AmSI (R-3m) was studied in r²SCAN+rVV10, where its E_form equals -1.74 eV atom⁻¹.
WReC2 (P-6m2) was studied in r2SCAN, where its E_form equals 0.00 eV atom⁻¹.
Within HSE06, Pb3SSe2 (C2/m) (C2/m site ordering) is found to have an E_form of -0.59 eV atom⁻¹.
La5Ga2Bi (I4/mcm) was studied in r2SCAN, where its E_form equals -0.71 eV atom⁻¹.
orthorhombic heptachromium tricarbide was studied in r2SCAN, where its E_form equals 0.07 eV atom⁻¹. In experiments on it, the formation enthalpy is -149.2 kJ/mol (298 K, adiabatic oxygen combustion calorimetry).
AgYTe2 (R3m) was studied in r²SCAN+D3(BJ), where its E_form equals -0.82 eV atom⁻¹.
Within r²SCAN+rVV10, full-Heusler ScNi2In is found to have an E_form of -0.47 eV atom⁻¹.
Within r²SCAN+rVV10, MnTeS (P2/m) is found to have an E_form of -0.60 eV atom⁻¹.